DFT results

78.2HfO$_{2}$-14.9Ta$_{2}$O$_{5}$-6.9ZrO$_{2}$ glass (mol%); r2SCAN+rVV10 (remark: a learned potential made the glass); mass density (ρ) 8.661 g/cm³; modulus of elasticity 140.177 GPa; average number of nearest neighbors per cation 6.246; average nearest-neighbor bond length 2.074 angstrom; energy of formation -3.525 eV atom⁻¹
Pd$_{3}$Pt$_{3}$Ag$_{2}$ [C2/m]; DFT-r2SCAN; interband contribution to ε$_{2}$ at 0.5 eV 140; interband contribution to ε$_{2}$ at 0.75 eV 76; interband contribution to ε$_{2}$ at 1 eV 53; interband contribution to ε$_{2}$ at 1.25 eV 39; interband contribution to ε$_{2}$ at 1.5 eV 30; interband contribution to ε$_{2}$ at 2 eV 18
LaRhGa$_{5}$ [P4/mmm]; DFT-r2SCAN; interband contribution to ε$_{2}$ at 3 eV 13; interband contribution to ε$_{2}$ at 5 eV 8.3
Sr$_{3}$P$_{3}$N$_{7}$ [P2/c]; DFT-r2SCAN; gravimetric heat capacity at constant volume (298 K) 0.468 J/(g K)
KEuMo$_{2}$O$_{8}$ (potassium europium double molybdate) [P$\bar{1}$], at 300 kelvin; DFT-r2SCAN; a-axis lattice thermal conductivity 1.8 W/mK; b-axis lattice thermal conductivity 1.7 W/mK; lattice part of the thermal conductivity along c 1.1 W/mK
Al(TeO$_{3}$)F [P2$_{1}$/c]; DFT-r2SCAN; occupation n_3p per Al atom 0.6; occupied Al 3p band center relative to the valence band maximum -4.70 eV; occupation n_5s per Te atom 1.4; occupied Te 5s band center relative to the valence band maximum -7.80 eV; occupation n_5p per Te atom 1.8; occupied Te 5p band center relative to the valence band maximum -4.22 eV
Ba$_{3}$Sn$_{2}$ [P4$_{3}$2$_{1}$2], at 600 kelvin; DFT-r2SCAN; lattice thermal conductivity κ$_{L}$ 0.43 W/mK; lattice thermal conductivity κ$_{pure}$ of isotopically pure material 0.43 W/mK; lattice thermal conductivity of a polycrystal with 100 nm grains 0.39 W/mK; lattice heat diffusivity 0.42 mm²/s; C$_{V}$ 1.03 MJ/(m³ K); heat-capacity-weighted mean anharmonic linewidth relative to frequency (%) 4.8
ordered Cd$_{0.25}$Zn$_{0.75}$O [R3m], in the MgZn$_{3}$O$_{4}$ lattice; DFT-HSE06; calculated bandgap 1.66 eV; vs experimental value: Cd0.25Zn0.75O (alloy, P63mc): band gap 2.46 eV (film, near-band-edge luminescence)
NaLi5MgTe4 [R3m], (11-20) surface; r2SCAN+rVV10; E$_{vac}$ − E$_{CBM}$ (semilocal DFT) 2.75 eV; surface ionization potential (semilocal DFT) 4.51 eV
AgSn$_{2}$ [I4/mmm]; DFT-r2SCAN; density of states at the Fermi level 0.39 per eV per atom
In4NAs3 [P3m1], at 3 GPa; DFT-HSE06; density of states within about 0.2 eV of the Fermi energy 0.050 states/eV per atom
Na$_{2}$SrCeF$_{8}$ [I$\bar{4}$m2]; DFT-r2SCAN; distance to the convex hull 0.0 meV per atom; atomisation energy per atom 5.00 eV atom⁻¹; calculated density 4.13 g/cm³
LaFe$_{6}$Pt$_{2}$InSb$_{24}$ [R$\bar{3}$]; DFT-r2SCAN; calculated density 8.30 g/cm³; decomposition energy ΔE$_{d}$ (compound minus competing phases) 44 meV per atom; atomisation energy per atom 3.30 eV atom⁻¹
Ti$_{5}$HgPbB$_{8}$ [P3m1]; DFT-r2SCAN (remark: the magnetic order is undecided); maximum on-site magnetic moment 0.41 μB; J$_{s}$ 0.07 T; abs((N_↑ − N_↓)/(N_↑ + N_↓)) at E$_{F}$ 31 %; min(E$_{non}$-FM) − E$_{FM}$ -0.2 meV per magnetic atom
PdS$_{2}$ (palladium disulfide) [C2/m]; r2SCAN+rVV10; 11 component of the elastic stiffness tensor in Voigt notation 34.4 GPa; 12 component of the elastic stiffness tensor in Voigt notation 29.1 GPa; 13 component of the elastic stiffness tensor in Voigt notation 33.1 GPa; 22 component of the elastic stiffness tensor in Voigt notation 156 GPa; 23 component of the elastic stiffness tensor in Voigt notation 58.4 GPa; 33 component of the elastic stiffness tensor in Voigt notation 124 GPa
CuIn2PSe2 [I-4m2], electrons; r2SCAN + spin-orbit coupling (remark: The undoped crystal's own electrons and holes change the coefficient by 10 μV/K or more up to 10¹⁸ per cm³ at 600 K and up to 10¹⁹ at 900 K, and the second set's often at heavier doping and lower temperature too. Those values hang on the gap, and on giving electrons and holes the same relaxation time. r2SCAN usually makes a gap too narrow); maximum S²σ/τ at 900 K 5.3 ×10¹⁰ W/(m K² s)
CsZn2Sb2 [I4/mmm]; DFT-r2SCAN; shear modulus μ 15 GPa; modulus of elasticity 39 GPa
Sr2Zn2Sb2O [P63/mmc]; DFT-HSE06; electronic part of the relative permittivity (ε$_{el}$) 9.26; refraction index 3.04; double refraction 0.607; reflectance R (hν < E$_{g}$) 0.255; electronic polarizability α$_{e}$ 29.6 Å³ per formula unit
43.9Al$_{2}$O$_{3}$-36SiO$_{2}$-20.1TiO$_{2}$ glass (mol%); r2SCAN+rVV10 (remark: a learned potential made the glass); harmonic specific heat at 500 K 0.965 J/(g K); harmonic specific heat at 600 K 1.02 J/(g K)
MgZn11Al [C2/m]; DFT-r2SCAN; 44 component of the elastic stiffness tensor in Voigt notation 32.4 GPa; 55 component of the elastic stiffness tensor in Voigt notation 37.1 GPa; 66 component of the elastic stiffness tensor in Voigt notation 35.9 GPa; 15 component of the elastic stiffness tensor in Voigt notation -1.6 GPa; 25 component of the elastic stiffness tensor in Voigt notation 1.7 GPa; 35 component of the elastic stiffness tensor in Voigt notation -1.3 GPa
Cs2InSbI6 [R-3]; r2SCAN+rVV10; Fermi-level DOS projected onto In 5s orbitals (per eV per In atom) 0.00; Fermi-level DOS projected onto In 5p orbitals (per eV per In atom) 0.011; Fermi-level DOS projected onto Sb 5s orbitals (per eV per Sb atom) 0.00; Fermi-level DOS projected onto Sb 5p orbitals (per eV per Sb atom) 0.019; Fermi-level DOS projected onto I 5p orbitals (per eV per I atom) 0.001
LiCd$_{2}$GaSe$_{4}$ [I$\bar{4}$]; r2SCAN + spin-orbit coupling; valence-band spin-orbit splitting Δ$_{SO}$ 0.37 eV; spin splitting of the valence band 0.00 meV; CB spin splitting 0.00 meV
InGeS$_{3}$ [C2/m], at 300 kelvin; r2SCAN+rVV10; a-axis lattice thermal conductivity 1.1 W/mK; b-axis lattice thermal conductivity 5.8 W/mK; lattice part of the thermal conductivity along c 0.88 W/mK
beta-cupric hypophosphite; DFT-HSE06; max. abs. magnetic moment per Cu atom (within atomic spheres) 0.79 μB